Computed values

Compound	Space group	Method	B0 [GPa]	lab value
C2Hf4SSn	P-6m2	DFT (r2SCAN)	160	-
Cu3O6Ti	C2/m	DFT (r2SCAN)	169	-
N2O3Ti3	Cmcm	DFT (r2SCAN)	198	-
AgBi2Te4	R-3m	r2SCAN+rVV10	38	-
Ga3Rh2Zr2	C2/m	DFT (r2SCAN)	153	-
Ti2Co8NiGa	P3m1	MACE-MPA-0 (machine-learned potential)	184	-
Fe3As	Pm-3n	DFT (PBEsol)	184	-
AsCuFeO5	Pnma	r2SCAN+U	130	-
Ca4I5P	C2/m	r2SCAN+rVV10	24	-
SrCu4TiO(PO4)4	P4212	DFT (r2SCAN)	84	-
S2Si2Te	Cc	r2SCAN+rVV10	11	-
InLaNiRh	Pmma	DFT (r2SCAN)	83	-
Nd3FeGaS7	P63	DFT (r2SCAN)	63	-
AlPO4	I-42m	DFT (r2SCAN)	50	AlPO4 (α-quartz type, P3121): bulk modulus = 29.3 GPa (298 K, adiabatic, Hill average from single-crystal constants, ultrasonic pulse)
NaS2	I-42d	DFT (r2SCAN)	23	-
Ag2MnS4Sn	I-4	DFT (r2SCAN)	57	-
cuprostibite (Cu2Sb)	-	DFT (r2SCAN)	102	-
CuMnNbS4	Imma	DFT (r2SCAN)	81	-
MgAg6Al	P4/mmm	DFT (r2SCAN)	99	-
Y3Zn2Al9	Immm	DFT (r2SCAN)	82	-
Cd3STe2	P3m1	r2SCAN+rVV10	47	-
Ca3O2Br2	C2/m	DFT (r2SCAN)	44	-
Rh5Ti	Cmmm	MACE-MPA-0 (machine-learned potential)	248	-
MgRh3B2	P6/mmm	DFT (r2SCAN)	218	-
P4Ru	P4_12_12	DFT (r2SCAN)	157	-
Fe2O4Zn	Imma	r2SCAN+U	192	Fe2O4Zn (Fd-3m): bulk modulus = 174 GPa (powder, synchrotron X-ray diffraction in He or Ne)
LaNiCd	Cmcm	DFT (PBEsol)	66	-
CoNi2	P-3m1	DFT (r2SCAN)	220	-
SbF5	C2/c	r2SCAN+rVV10	22	-
Hg3Mg3Rb4Te8	C2	r2SCAN+rVV10	20	-
Bi2CrSc6	P-62m	DFT (r2SCAN)	64	-
MgOS5V2	Cm	DFT (PBEsol)	33	-